Computed values

DFT (PBEsol) gives beryllium zinc mercury sulfide (Be2ZnHgS4) (#111) a bulk modulus of 82 GPa. DFT (r2SCAN) predicts that gold oxide (Au3O4) (#14) has a bulk modulus of 88 GPa. DFT (r2SCAN) gives scandium ruthenium iridium silicide (Sc2RuIr3Si4) (#115) a bulk modulus of 196 GPa. DFT (r2SCAN) predicts that the Mg-Ga-Sn compound Mg5GaSn (#123) has a bulk modulus of 47 GPa. Experimentally, CeRhIn5 (P4/mmm) has a bulk modulus of 78.2 GPa (tetragonal HoCoGa5 type, powder, 10 K, high-pressure x-ray diffraction). DFT (PBEsol) predicts that the Ce-Rh-In compound CeRhIn5 (#123) has a bulk modulus of 82 GPa. DFT (r2SCAN) predicts that B2C2Mo3Ta (#38) has a bulk modulus of 331 GPa. EAM (force field) predicts that the W-Pt-Cu compound W4Pt5Cu (#123) has a bulk modulus of 176 GPa. DFT (r2SCAN) predicts that calcium vanadium oxide (Ca5VO6) (#12) has a bulk modulus of 125 GPa. DFT (r2SCAN) predicts that the Hf-Mn-In compound Hf4Mn2In5 (#10) has a bulk modulus of 92 GPa. DFT (r2SCAN) predicts that yttrium zirconium arsenide (Y5ZrAs6) (#12) has a bulk modulus of 89 GPa. Measurements on BaF2 (Fm-3m) find a bulk modulus of 58.4 GPa (298 K, adiabatic, from single-crystal elastic constants, ultrasonic). HSEsol predicts that cubic BaF2 (#225) has a bulk modulus of 64 GPa. DFT (r2SCAN) predicts that tantalum vanadium carbide (TaVC) (#62) has a bulk modulus of 259 GPa.